Simulation summary

We ran r2SCAN on NaAgGa2Te4 [I-4] (-2.25% biaxial strain in the (001) plane) and found that its calculated E_g is 1.25 eV.
We ran HSE06 on tetragonal GaCdZnLiSe4 [I-4] (+1.5% biaxial strain in the (110) plane) and found that its calculated E_g is 2.40 eV.
When tetragonal InZn2CuSe4 [I-42m] is calculated with DD-r²SCANH with spin-orbit coupling, the calculated E_g is 1.42 eV.
When HfSiGe2O8 [P2/m] is calculated with HSE06, the calculated E_g is 3.69 eV.
We ran HISS on tetragonal In2MoTi3 [P4/mmm] and found that its calculated E_g is 0.00 eV.
We ran r2SCAN on tetragonal AlPtRhTi [I-4m2] and found that its calculated E_g is 0.00 eV.
When cubic ZrHf3C [Pm-3m] is calculated with HSE06, the calculated E_g is 0.00 eV.
Experiment gives RbH (Fm-3m) a band gap of 4.91 eV (powder, optical transmission). We ran MS2 on rock-salt RbH [Fm-3m] and found that its calculated E_g is 3.35 eV.